{"compound": "AgBS₂", "space_group": "R3c", "system": "H interstitial, growth conditions giving the lowest defect formation energy", "method": "r2SCAN with HSE06 band edges", "formation energy for EF in the middle of the band gap [eV]": 1.18}
{"compound": "CaSn₄Te₅ (calcium tin telluride)", "space_group": "I4/mmm", "system": "conduction electrons", "method": "HSE06+SOC", "largest ratio of power factor to scattering time at 300 K with a thermopower of at least 100 μV/K in magnitude [×10¹⁰ W/(m K² s)]": 5.7, "largest ratio of power factor to scattering time at 600 K with a thermopower of at least 100 μV/K in magnitude [×10¹⁰ W/(m K² s)]": 45}
{"compound": "CuAuNb₂S₄ (copper gold niobium sulfide)", "space_group": "P3̄m1", "method": "r2SCAN", "hull distance [meV/atom]": 56, "atomisation energy per atom [eV atom⁻¹]": 4.94, "mass density [g cm⁻³]": 6.49, "SOC-corrected formation energy [eV atom⁻¹]": -0.933}
{"compound": "K₂CrF₅ (potassium chromium fluoride)", "space_group": "Pnma", "method": "r2SCAN+U", "mean Bader basin volume V_Bader of K [Å^3]": 18.7, "mean Bader basin volume V_Bader of Cr [Å^3]": 7.4, "mean Bader basin volume V_Bader of F [Å^3]": 14.6}
{"compound": "tristrontium magnesium disilicate", "space_group": "C2/c", "method": "r2SCAN+rVV10", "mass density [g cm⁻³]": 4.42, "energy relative to competing phases [meV/atom]": -14, "atomisation energy per atom [eV atom⁻¹]": 6.18}
{"compound": "magnesium ditantalate", "space_group": "P321", "method": "r2SCAN", "band gap pressure coefficient [meV/GPa]": 12.6, "calculated dE_g/d ln V [eV]": -2.61, "calculated slope of the minimum direct gap vs. ln(V/V0) [eV]": -2.49, "bulk modulus of elasticity [GPa]": 208, "experimental value": "MgTa2O6 (P42/mnm): bulk modulus = 205.8 GPa (powder, high-pressure synchrotron X-ray diffraction)"}
{"compound": "VRu2B", "space_group": "P63/mmc", "method": "r2SCAN", "mass density [g cm⁻³]": 9.07, "energy relative to competing phases [meV/atom]": 320, "atomisation energy per atom [eV atom⁻¹]": 6.00, "DOS at EF [per eV per atom]": 0.56}
{"compound": "C₈H₄CuN₄NiS₄", "space_group": "P4₂/mmc", "method": "r2SCAN+rVV10", "optical absorption per unit volume of a small spherical particle in water between 400 and 700 nm [μm²/μm³]": 4.5, "optical absorption per unit volume of a small spherical particle in water between 700 and 1350 nm [μm²/μm³]": 2.7}
{"compound": "Mg₂CdS₃ (magnesium cadmium sulfide)", "space_group": "Fdd2", "system": "antisite S on the Cd sublattice", "method": "r2SCAN with HSE06 band edges", "charge-state transition level (-1/-2) referenced to the VBM [eV]": 2.45, "charge-state transition level (-1/-2) under the CBM [eV]": 1.12}
{"compound": "AlTi₄C₂Se", "space_group": "P6̄m2", "method": "r2SCAN", "Vzz(Al) [×10²¹ V/m²]": -4.77, "EFG asymmetry parameter η at the Al site": 0.00, "absolute value of eQV_zz/h at the aluminum nucleus [MHz]": 16.9, "highest ν_NQR(Al) [MHz]": 5.07, "Vzz(C) [×10²¹ V/m²]": 0.28, "EFG asymmetry parameter η at the C site": 0.00}
{"compound": "EuCu5", "space_group": "P6/mmm", "method": "r2SCAN", "Eu local moment [μB]": 6.73, "experimental value": "ordered moment = 7 μB (single crystal, for Eu, 2 K, saturation magnetisation)"}
{"compound": "Ti-V-Ni-Zn compound Ti₃VNiZn", "space_group": "Imm2", "method": "PBEsol", "S-wave velocity of the polycrystalline material [km/s]": 2.804, "elastic-constant Debye temperature TD [K]": 386.5}
{"compound": "HfNI on phosphorene", "method": "r2SCAN+rVV10 with HSE06 band edges", "conduction-band offset (HfNI minus phosphorene) [eV]": -0.052}
{"compound": "ZnCuLiSiS₄", "space_group": "I4̄", "method": "r2SCAN", "total magnetic moment per atom [μ_B/atom]": 0.0}
{"compound": "Rb₂CaSe₂O₆", "space_group": "R3̄m", "method": "r2SCAN shifted to the HSE06 gap", "refractive index at 589 nm (E ⊥ c)": 1.80, "n (E ∥ c, λ = 589 nm)": 1.65}
{"compound": "Ca-La-Y-Ru compound CaLa₂YRu", "space_group": "P4/mmm", "method": "r2SCAN", "DOS(EF) [per eV per atom]": 0.95}
{"compound": "Ge₅Te₂Se₃ glass", "method": "r2SCAN with HSE06's shift", "remark": "a learned potential made the glass", "refractive index (1550 nm)": 4.083}
{"compound": "Ga₃InN₃As", "space_group": "Cm", "system": "(010) plane strained biaxially by +3%", "method": "PET-OMat-S (machine-learned potential)", "lowest zone-centre optic mode frequency (negative when imaginary) [1/cm]": 77.10}
{"compound": "C8H4F6N4Zn", "space_group": "P64", "method": "r2SCAN+rVV10", "bulk modulus [GPa]": 19}
{"compound": "Sc-Cu-Al compound Sc₂CuAl", "space_group": "P4/mmm", "method": "r2SCAN", "plasma energy [eV]": 4.05, "√⟨v_F²⟩ [×10⁵ m/s]": 4.21, "electrical resistivity times electron MFP [×10⁻¹⁶ Ω m²]": 13.7, "minimum unscreened plasma frequency [eV]": 4.03, "largest principal plasma frequency [eV]": 4.09, "ρλ along the most favorable axis [×10⁻¹⁶ Ω m²]": 12.8}
{"compound": "Ho-Cd compound HoCd₂", "space_group": "P6/mmm", "method": "r2SCAN", "plasma energy [eV]": 5.54, "√⟨v_F²⟩ [×10⁵ m/s]": 6.64, "electrical resistivity times electron MFP [×10⁻¹⁶ Ω m²]": 11.4, "minimum unscreened plasma frequency [eV]": 4.92, "largest principal plasma frequency [eV]": 6.61, "ρλ along the most favorable axis [×10⁻¹⁶ Ω m²]": 7.82}
{"compound": "Ti₆Bi₂N (titanium bismuth nitride)", "space_group": "P3̄m1", "system": "(0001) slab, 4.8 Å thick layer", "method": "HISS", "electron work function [eV]": 4.0}
{"compound": "Co-Ni-Cu compound Co₂Ni₂Cu₃", "space_group": "Imm2", "system": "uniaxial [001] strain of -1.5%", "method": "HSE06", "mean density of states in a window of roughly ±0.2 eV centred on EF [states/eV per atom]": 0.338, "electron spin polarization in an energy window around EF [%]": -33.60, "largest on-site spin moment [μB]": 2.204}
{"compound": "RaPbCl₄ (radium lead chloride)", "space_group": "P4/mmm", "method": "r2SCAN shifted to the HSE06 gap+SOC", "zero-frequency electronic refractive index": 1.90, "ε∞": 3.63, "refractive index at a wavelength of 589 nm": 1.96, "long-wavelength Δn": 0.011, "birefringence Δn at 589 nm": 0.014, "constringence": 23}